Calculated properties

Zn4Se3S (R3m), holes
functional: HSE06+SOC
peak thermoelectric power factor per relaxation time at 600 K for a thermopower magnitude of 100 μV/K or more: 12 ×10¹⁰ W/(m K² s)

CrP2RbS6Se (C2)
functional: r2SCAN+rVV10
calculated direct gap Eg^dir: 2.13 eV

Al6Ni6Y (Immm)
functional: r2SCAN
remark: metallic, and in good metals electrons carry most of the heat
B/G: 1.71
speed of sound (longitudinal): 6.84 km/s
shear wave velocity: 3.92 km/s
average sound velocity: 4.35 km/s
θD: 547 K
theoretical minimum κL: 1.5 W/m·K

S (C2/c)
functional: r2SCAN+D3(BJ)
volume: 25 Å3/atom
expt.: S (Fddd): volume 26.15 Å³/atom (293 K, diffraction)

C24H32N2O4 (P-1)
functional: r2SCAN+rVV10
mean net atomic charge of C from Bader analysis: 0.25 e
mean net atomic charge of H from Bader analysis: 0.04 e
mean net atomic charge of O from Bader analysis: -1.17 e
mean net atomic charge of N from Bader analysis: -1.25 e

Bi2O5Si (Cmc2_1), bismuth vacancy defect, at the chemical potential limit most favorable to the defect
functional: r2SCAN with HSE06 band edges
remark: further charges may be stable
charge-state -3 formation energy (EF at the VB maximum): 8.32 eV

CeK2S6U2 (C2/m)
functional: r2SCAN+rVV10
saturation magnetisation μ_0M_s: 0.22 T
electron spin polarisation at εF: 100 %

BaBr6In2Sn (R3)
functional: r2SCAN+rVV10
CBM effective mass: 1.20 m_e

MnScInS4 (Imma)
functional: r2SCAN
B/G: 2.76
speed of sound (longitudinal): 5.51 km/s
shear wave velocity: 2.72 km/s
average sound velocity: 3.06 km/s
θD: 326 K
theoretical minimum κL: 0.78 W/m·K

Ac2Rb3Se6U (C2/m)
functional: r2SCAN+rVV10 shifted to the HSE06 gap
calculated blueshift of the absorption onset from the bandgap: 0.04 eV
optical absorption edge at 10 μm⁻¹ (direct transitions only): 4.11 eV
direct-transition absorption coefficient α(589 nm): 4.3 per μm
photovoltaic efficiency limit of a 0.5 μm film from direct optical transitions: 28.8 %

Sc2ZrN3 (P-3m1)
functional: r2SCAN
average Bader volume per Sc atom: 8.8 Å^3
average Bader volume per Zr atom: 11.1 Å^3
average Bader volume per N atom: 13.6 Å^3

K2CeAlSi4O12 (C2/c)
functional: r2SCAN+U
saturation magnetisation μ_0M_s: 0.038 T

CaCuLa2 (R-3m)
functional: PET-OMat-S (machine-learned potential)
softest optical mode frequency at q = 0 (negative if unstable): 56.86 cm^-1

Na2Ag2TiS4 (I-42m)
functional: r2SCAN+rVV10 shifted to the HSE06 gap
optical absorption edge at 1 μm⁻¹ (direct transitions only): 3.01 eV
calculated blueshift of the absorption onset from the bandgap: 0.28 eV
optical absorption edge at 10 μm⁻¹ (direct transitions only): 3.45 eV
direct-transition absorption coefficient α(589 nm): 0.00 per μm
photovoltaic efficiency limit of a 0.5 μm film from direct optical transitions: 4.1 %

Fe2MnSi (P4/mmm), parallel spins
functional: PBEsol
calculated energy band gap: 0.0 eV

InY4 (C2/m)
functional: r2SCAN
number of electrons in occupied 4d states per Y atom: 2.0
Y 4d-band center vs. EF (occupied states): -1.04 eV
number of electrons in occupied 5s states per In atom: 1.2
In 5s-band center vs. EF (occupied states): -5.60 eV
number of electrons in occupied 5p states per In atom: 2.6
In 5p-band center vs. EF (occupied states): -1.63 eV

ordered BaGe0.5Si0.5 (P2_1/m)
functional: r2SCAN
average interband ε₂ between 800 and 2500 nm: 12

N5Ta4 (I4/m)
functional: PBEsol+SOC
high-energy cut-off of the phonon spectrum: 90 meV

LaCmBr3Cl3 (P-6)
functional: HSE06
calculated energy band gap: 5.0 eV

Tl2SiS3 (P-1)
functional: r2SCAN+rVV10
calculated direct gap Eg,dir with spin-orbit coupling included: 2.22 eV
expt.: band gap 2.6 eV

Bi3InO6 (Cmc2_1), (130) surface
functional: band alignment in G0W0 (on r2SCAN's bands)
remark: about 0.8 eV more on a face of like energy
G0W0 ionization potential of the most stable surface: 6.29 eV
surface electron affinity χ at the G_0W_0 level: 2.97 eV

LiBa2ReN4 (P21/m), Mn on Li's site, in the growth that favours it most
functional: r2SCAN with HSE06 band edges
remark: further charges may be stable
charge-state +3 formation energy (EF at the VB maximum): -3.01 eV
charge-state +2 formation energy (EF at the VB maximum): -2.65 eV
charge-state +1 formation energy (EF at the VB maximum): -2.17 eV
charge-state 0 formation energy (EF at the VB maximum): 0.46 eV

CrIrTi2 (P4/mmm)
functional: r2SCAN
mean net atomic charge of Ti from Bader analysis: 1.30 e
mean net atomic charge of Cr from Bader analysis: -0.39 e
mean net atomic charge of Ir from Bader analysis: -2.22 e

BiSb3Se6 (P2_1/m)
functional: r2SCAN+rVV10
number of electrons in occupied 6s states per Bi atom: 2.0
barycentre of the filled part of the Bi 6s band referenced to the valence band edge Ev: -10.83 eV
number of electrons in occupied 6p states per Bi atom: 2.3
number of electrons in occupied 5s states per Sb atom: 1.9
barycentre of the filled part of the Sb 5s band referenced to the valence band edge Ev: -8.58 eV
number of electrons in occupied 5p states per Sb atom: 2.5